formula	symmetry	case	method	remark	result
gold ruthenium fluoride Au2RuF8	P-1	-	r2SCAN+rVV10	-	log moment slope with log volume 0.96; hydrostatic bulk modulus 27.1 GPa
V3Ru3Ga2 intermetallic	R3m	(11-20) facet, slab thickness = 10.5 Å	GGA-PBEsol	-	surface energy 2.48 J/m2
calcium zinc fluoride CaZn2F6	Pbcn	ion: Mn2+	a hybrid's calculation of manganese's light (HSE06 ΔSCF on r2SCAN+U's structure, scaled to measurement)	-	energy of Mn²⁺'s emission 2.324 eV
chromium ruthenium carbide Cr2RuC	R3m	Mössbauer signal from 99Ru nuclei	r²SCAN	-	isomer shift against Ru metal (Ru) 0.02 mm/s; quadrupole coupling (Ru) -0.26 mm/s; field gradient Vzz (Ru) -3.36 ×10²¹ V/m²; field gradient's asymmetry (Ru) 0.08
Fe2IrRh3Pt3 intermetallic	Cm	biaxial ε_∥ = +1.5%, (010) plane	SevenNet-l3i5 (machine-learned potential)	not the ground state	energy relative to the unstrained cell 3.522 meV/atom; mean in-plane stress, positive in tension 2.587 GPa
yttrium iron germanide Y3Fe2Ge3	Cmcm	-	r²SCAN	-	formation energy -0.66 eV/atom
cesium sodium palladium hydride CsNaPdH2	I4mm	-	HSE	-	theoretical band gap 0.85 eV
cesium copper aluminum fluoride CsCuAlF6	Pnma	-	r2SCAN+U	-	energy above hull 0.0 meV/atom; density 4.41 g/cm³
SrBeSbH	P3m1	-	GGA-PBEsol	without LO-TO splitting	highest zone-center phonon 1464 cm-1
rubidium sodium mercury fluoride Rb2NaHgF6	I4/mmm	-	r²SCAN	-	field gradient Vzz (Rb) 1.77 ×10²¹ V/m²; field gradient's asymmetry (Rb) 0.00; quadrupole coupling size (Rb) 5.71 MHz; highest NQR line (Rb) 2.86 MHz; field gradient Vzz (Na) -1.07 ×10²¹ V/m²; field gradient's asymmetry (Na) 0.00
zircon-type scandium phosphate	I41/amd	Al(Sc), under the most favorable growth conditions for the defect	r2SCAN with HSE06 band edges	further charges may be stable	formation energy with Fermi level in mid gap 1.94 eV
Hf2RuAl3 intermetallic	P63/mmc	(10-10) facet	GGA-PBEsol	-	work function 3.85 eV
Zr3Sn2ON(001) slab	P2/m	slab: large	RPBE	-	adsorption energy of H by RPBE 0.29 eV
Ca5CuZn4 intermetallic	P4/mmm	-	r²SCAN	metallic, and in good metals electrons carry most of the heat	bulk over shear modulus 1.70; longitudinal sound speed 4.28 km/s; transverse sound speed 2.46 km/s; mean sound speed 2.73 km/s; Debye temperature 282 K; minimum lattice thermal conductivity 0.62 W/(m K)
α-Al2O3	R-3c	Cl on O's site next to Si on Al's site	HSE	Cl_O–Si_Al(-2) has rearranged away from the named sites; the host may rearrange around Cl_O–Si_Al(-2); the host may rearrange around Cl_O(-1); some electrons of Si_Al(-3) may be the host's own	binding energy (positive if they attract) (Fermi level at the conduction band's bottom) 1.70 eV
wurtzite GaN	P63mc	In on Ga's site next to Mg on Ga's site	r²SCAN	-	lowest energy found relative to the nearest pair (charge -1, 4.5 Å apart) -0.03 eV